Computed values

We ran DFT-HSE06 on a neutral missing rhodium atom (v_Rh) (11-fold site) in Al4Rh3 [No. 166] (28-atom supercell) and found that its density of states within about 0.4 eV of the Fermi level is 0.291 states/eV per atom. We ran DFT-HSE06 on tin incorporated on the sulfur sublattice (Sn_S) in luzonite AsCu3S4 (sublattice concentration 1/16) and found that its density of states within about 0.4 eV of the Fermi level is 0.136 states/eV per atom. We ran HSE06+D3(BJ) on Cl substituting for Se in TaMo3S7Se [P3m1] (1 in 4) (remark: doubtful: the cell isn't fully relaxed) and found that its density of states within about 0.4 eV of the Fermi level is 0.215 states/eV per atom. We ran LAK on S5Sn3Te3Zr [No. 156] and found that its density of states within about 0.4 eV of the Fermi level is 0.199 states/eV per atom. When a neutral Y interstitial in Y2TaNbSi2 [P-4m2] (24-atom cell) is calculated with DFT-HSE06, the density of states within about 0.4 eV of the Fermi level is 0.466 states/eV per atom. When the AlNY3 (110) surface [No. 63] (d_slab = 10.2 Å) is calculated with DFT-PBEsol, the density of states within about 0.4 eV of the Fermi level is 0.827 states/eV per atom. When AuAg [C2/m] is calculated with HSEsol, the density of states within about 0.4 eV of the Fermi level is 0.214 states/eV per atom. When C5Hf2Nb2W [No. 160] (R3m-ordered, unlike-pair fraction 10%) is calculated with r2SCAN+SOC, the density of states within about 0.4 eV of the Fermi level is 0.295 states/eV per atom. We ran DFT-r2SCAN on MnGa4 [Im-3m] (at 4 GPa) and found that its density of states within about 0.4 eV of the Fermi level is 0.238 states/eV per atom, its highest zone-centre vibration of the computed cell is 364.4 cm⁻¹ and its largest spin moment on one atom is 1.786 μB. Experimentally, MnGa4 (cubic PtHg4 type, Im-3m) at ambient pressure has an ordered moment of 0.8 μB (for Mn, 1.5 K, neutron powder diffraction). When Al2CaGe2 [No. 12] is calculated with DFT-PBEsol, the density of states within about 0.4 eV of the Fermi level is 0.132 states/eV per atom. When a neutral missing sulfur atom (v_S) (site 1 of 7) in NbS7TeW3 [No. 156] (36-atom supercell) is calculated with DFT (LDA), the density of states within about 0.4 eV of the Fermi level is 0.249 states/eV per atom. When Cr3Ge [No. 223] is calculated with BEEF-vdW, the density of states within about 0.4 eV of the Fermi level is 0.799 states/eV per atom. When Zn substituting for Mg in Mg2TaPt3 [P4/mmm] (1 in 8) is calculated with DFT-r2SCAN, the density of states within about 0.4 eV of the Fermi level is 0.395 states/eV per atom. We ran r2SCAN+rVV10 on Au3Cu2 [No. 139] (remark: doubtful) and found that its density of states within about 0.4 eV of the Fermi level is 0.252 states/eV per atom. We ran DFT-HSE06 on CdCuMgSe4Zn [No. 82] and found that its density of states within about 0.4 eV of the Fermi level is 0.510 states/eV per atom and its energy of mixing from MgCuZn2Se4 and MgCuCd2Se4 in the I-42m structure is 1.620 meV/atom. We ran DFT-r2SCAN on NiPdPt10 [No. 12] and found that its density of states within about 0.4 eV of the Fermi level is 0.993 states/eV per atom, its spin polarisation near the Fermi level is -1.07 % and its largest spin moment on one atom is 1.095 μB. We ran DFT-r2SCAN on FeIr3Rh12 [P4/mmm] and found that its density of states within about 0.4 eV of the Fermi level is 1.140 states/eV per atom, its spin polarisation near the Fermi level is 3.42 % and its largest spin moment on one atom is 3.413 μB. We ran LAK on BaAlP2O8 [P-3m1] and found that its density of states within about 0.4 eV of the Fermi level is 0.499 states/eV per atom. When CTa2 [No. 162] is calculated with DFT-r2SCAN, the density of states within about 0.4 eV of the Fermi level is 0.352 states/eV per atom and the highest zone-centre vibration of the computed cell is 681.6 cm⁻¹. When Co2Fe3Mn6Ni [No. 8] is calculated with DFT-HSE06, the density of states within about 0.4 eV of the Fermi level is 0.750 states/eV per atom. We ran HSE12s on FeLa2Ru3 [No. 166] and found that its density of states within about 0.4 eV of the Fermi level is 0.549 states/eV per atom, its spin polarisation near the Fermi level is -25.23 % and its largest spin moment on one atom is 3.550 μB. We ran DFT-r2SCAN on Ba4O5Y [No. 79] and found that its density of states within about 0.4 eV of the Fermi level is 0.225 states/eV per atom. When AsMnRu2 [No. 123] (↑↑↓ spin order) is calculated with rVV10, the density of states within about 0.4 eV of the Fermi level is 0.794 states/eV per atom, the spin polarisation near the Fermi level is 9.30 % and the largest spin moment on one atom is 3.203 μB. We ran HSEsol on Au4Ga2La5Y [No. 107] (remark: doubtful: the average over energy may be far from the value at the Fermi level itself, and can even change the other way) and found that its density of states within about 0.4 eV of the Fermi level is 0.622 states/eV per atom.